When Fe2VGe (space group Fm-3m) is calculated with r2SCAN, the average volume per atom is 11.9 Å3/atom.
We ran MACE-MPA-0 (machine-learned potential) on AlMo2Ti3 (space group P4/mmm, no. 123) and found that its average volume per atom is 16.1 Å3/atom.
When UGeI6 (space group C2/m, no. 12) is calculated with r2SCAN+rVV10, the average volume per atom is 40.9 Å3/atom.
We ran WC on wurtzite MgS (space group P63mc) and found that its average volume per atom is 23.2 Å3/atom. As measured, MgS (Fm-3m) has a volume of 17.61 Å³/atom (diffraction).
We ran PET-OMAD-S (machine-learned potential) on Hf2CaSrN4 (space group P4mm, no. 99) (under biaxial strain of +1.6% in the (001) plane) and found that its average volume per atom is 16.2 Å3/atom.
We ran r2SCAN on BaAg2Au3 (space group Cmcm) and found that its average volume per atom is 23.7 Å3/atom.
When Sr4RhPt (space group C2/c) is calculated with r2SCAN, the average volume per atom is 32.4 Å3/atom.
We ran r2SCAN on AlCaSr (space group Cmcm, no. 63) and found that its average volume per atom is 38.2 Å3/atom.
We ran r2SCAN on PdInF6 (space group P-1) and found that its average volume per atom is 13.6 Å3/atom.
We ran r2SCAN on VNiAg2S4 (space group P-42m, no. 111) and found that its average volume per atom is 23.7 Å3/atom.
When AgCu2I4 (space group I-4) is calculated with PBEsol, the average volume per atom is 30.6 Å3/atom.
We ran r2SCAN on PdTbSb2 (space group P4/nmm, no. 129) and found that its average volume per atom is 23.5 Å3/atom.